Calculated properties

formula & space group & case & method & remark & result & measured \\
\hline
YCuO$_2$ (10$\bar{1}$0)/ScAl$_3$N$_4$ (010) [wurtzite (11-20)] & - & - & r2SCAN+rVV10 & - & work of separation 1.69 J/m²; shortest distance across 1.76 Å; interface dipole 0.07 eV & - \\
BaCoCu$_2$ & R$\bar{3}$m, rhombohedral & - & r2SCAN meta-GGA & - & density 6.173 g/cm³; mean distance to the nearest neighbour 2.636 Å; lattice constant a 4.209 Å; lattice constant c 17.01 Å; mean distance from the Co site to its 6 nearest neighbours 2.454 Å & - \\
chalcopyrite ZnSiAs$_2$ & - & temperature: 300, grain: 20, mass of: Zn, mass: 24.3 & Boltzmann equation in r2SCAN+rVV10, with Zn's mass set to 24.3 & - & share of the lattice thermal conductivity that is tunnelling between modes at 300 K by the Boltzmann equation in r2SCAN, with one element's mass changed 0.00 %; share of the heat-carrying phonons' scattering that is by four-phonon collisions at 300 K by the Boltzmann equation in r2SCAN, with one element's mass changed 13.0 %; free path beyond which half of the heat is carried at 300 K by the Boltzmann equation in r2SCAN, with one element's mass changed 554.1 nm; lattice thermal conductivity along a at 300 K by the Boltzmann equation in r2SCAN, with one element's mass changed 53.39 W/(m K); lattice thermal conductivity along b at 300 K by the Boltzmann equation in r2SCAN, with one element's mass changed 53.39 W/(m K); lattice thermal conductivity along c at 300 K by the Boltzmann equation in r2SCAN, with one element's mass changed 51.39 W/(m K) & - \\
NbNiAuAl & P4mm, tetragonal & - & r2SCAN meta-GGA & - & nearest neighbours (Ni–Al) 2.43 Å; nearest neighbours (Nb–Ni) 2.70 Å; nearest neighbours (Au–Al) 2.74 Å & - \\
NaTlW2O8 & P2/c & - & r2SCAN meta-GGA & - & electron mass (along c) 2.4 m_e; electron mass (along b) 4.5 m_e; electron mass (along a) 35 m_e & - \\
Mg4Bi3SbO14 & C2/m & - & GGA-PBEsol & - & calculated band gap 0.00 eV & - \\
delafossite PdCoO$_2$ & R$\bar{3}$m, rhombohedral & +1.5% shear strain between [1-100] and [0001] & r2SCAN meta-GGA & - & calculated band gap 0.00 eV & unstrained PdCoO2 (R-3m): band gap = 0 eV (a metal, no gap) \\
MgI2 & P3m1 & S substituting for I (site 3 of 6), 1 in 24 & r2SCAN+D3(BJ) & - & calculated widest gap near the Fermi level 3.251 eV; calculated gap between filled and empty levels 0.535 eV & - \\
Ba$_2$Ga$_6$O$_{11}$ & Pnnm, orthorhombic & potassium incorporated on the barium sublattice (K$_{\mathrm{Ba}}$), site 4g at 0.03 0.15 0 & r2SCAN with HSE06 band edges & further charges may be stable & zero phonon line (electron capture at charge 0) 3.32 eV; relaxation energy (electron capture at charge 0) 1.16 eV; mean phonon energy (electron capture at charge 0) 58 meV; lower bound on the Huang Rhys factor (electron capture at charge 0) 19.9; classical barrier to nonradiative capture (electron capture at charge 0) 1.00 eV; emission peak if radiative (electron capture at charge 0) 2.16 eV & - \\
HfMnGe & P$\bar{6}$2m, hexagonal & - & r2SCAN meta-GGA & - & magnetic moment 0.94 μB per atom & - \\
Cd$_2$Hg$_3$Se$_2$S$_3$ & Cm, monoclinic & - & HSE06 hybrid DFT & - & calculated band gap 0.44 eV & - \\
Al$_2$VBr$_8$ & C2/m, monoclinic & - & r2SCAN+U+rVV10 & - & electron density of states mass 6.6 m_e; effective density of conduction states at 300 K 4.3e+20 per cm³; distance to the next conduction band of its spin 0.11 eV; hole mass 46 m_e; hole density of states mass 11 m_e; effective density of valence states at 300 K 8.7e+20 per cm³ & - \\